First-principles data

In experiments on NiAl (Pm-3m), the linear thermal expansion coefficient is 14.8 10⁻⁶/K (mean up to 800 C), the heat capacity is 10.984 cal/(mol K) (298 K) and the standard entropy is 12.93 cal/(mol K) (CsCl type, 298 K).
Q: What does PBEsol give for CsCl-type nickel monoaluminide (NiAl)?
A: The isotropically averaged linear thermal expansion coefficient (TEC) at 300 K is 11.75 ×10⁻⁶ K⁻¹, the average Grüneisen parameter at 300 K is 1.921, the heat capacity at constant pressure (300 K) is 45.88 J/(mol K) and the standard entropy at 298.15 K is 51.02 J/(mol K).

In the lab, PbSe (Fm-3m) shows a linear thermal expansion coefficient of 19.4 10⁻⁶/K (298 K), a Grüneisen parameter of 2 (powder, 298 K, thermodynamic), a heat capacity of 50.2 J/(mol K) (298.15 K, evaluated compilation) and a standard entropy of 102.5 J/(mol K) (298 K).
Q: What does PBEsol give for rock-salt PbSe (space group Fm-3m)?
A: The isotropically averaged linear thermal expansion coefficient (TEC) at 300 K is 19.46 ×10⁻⁶ K⁻¹, the average Grüneisen parameter at 300 K is 2.192, the heat capacity at constant pressure (300 K) is 51.02 J/(mol K) and the standard entropy at 298.15 K is 101.44 J/(mol K).

Task: estimate the PET-OMAD-S (machine-learned potential) result for O3-NaRhO2.
Answer: isotropically averaged linear thermal expansion coefficient (TEC) at 300 K 14.84 ×10⁻⁶ K⁻¹, average Grüneisen parameter at 300 K 1.732, heat capacity at constant pressure (300 K) 80.16 J/(mol K) and standard entropy at 298.15 K 71.92 J/(mol K)

Q: What does PET-OMAD-S (machine-learned potential) give for tetragonal CoNiSi4 (space group P4/mmm)?
A: The isotropically averaged linear thermal expansion coefficient (TEC) at 300 K is 8.984 ×10⁻⁶ K⁻¹, the average Grüneisen parameter at 300 K is 1.691, the heat capacity at constant pressure (300 K) is 127.08 J/(mol K) and the standard entropy at 298.15 K is 116.04 J/(mol K).

As measured, MgS (Fm-3m) has a linear thermal expansion coefficient of 14.6 10⁻⁶/K (cubic), a heat capacity of 45.6 J/(mol K) (298.15 K, evaluated compilation) and a standard entropy of 50.33 J/(mol K) (298.15 K).
Q: What does PBEsol give for rock-salt MgS (space group Fm-3m)?
A: The isotropically averaged linear thermal expansion coefficient (TEC) at 300 K is 14.95 ×10⁻⁶ K⁻¹, the average Grüneisen parameter at 300 K is 1.649, the heat capacity at constant pressure (300 K) is 45.98 J/(mol K) and the standard entropy at 298.15 K is 50.28 J/(mol K).

Q: What does PET-OMAD-S (machine-learned potential) give for rhombohedral Ta2NbB6 (space group R-3m)?
A: The isotropically averaged linear thermal expansion coefficient (TEC) at 300 K is 7.979 ×10⁻⁶ K⁻¹, the average Grüneisen parameter at 300 K is 2.054, the heat capacity at constant pressure (300 K) is 152.46 J/(mol K) and the standard entropy at 298.15 K is 137.34 J/(mol K).

Task: estimate the PBEsol result for cubic ordered Sr0.75Ca0.25Te (space group Pm-3m).
Answer: isotropically averaged linear thermal expansion coefficient (TEC) at 300 K 15.73 ×10⁻⁶ K⁻¹, average Grüneisen parameter at 300 K 1.495, heat capacity at constant pressure (300 K) 49.84 J/(mol K) and standard entropy at 298.15 K 89.54 J/(mol K)

In the lab, ZnS (F-43m) shows a linear thermal expansion coefficient of 6.2 10⁻⁶/K (zincblende, 300 K), a Grüneisen parameter of -0.14 (zincblende, low-temperature limit, from thermal expansion), a heat capacity of 46 J/(mol K) (298.15 K, evaluated table of thermochemical data) and a standard entropy of 58 J/(mol K) (cubic (α)).
Q: What does PBEsol give for zincblende zinc sulfide (ZnS)?
A: The isotropically averaged linear thermal expansion coefficient (TEC) at 300 K is 6.714 ×10⁻⁶ K⁻¹, the average Grüneisen parameter at 300 K is 0.825, the heat capacity at constant pressure (300 K) is 45.18 J/(mol K) and the standard entropy at 298.15 K is 58.56 J/(mol K).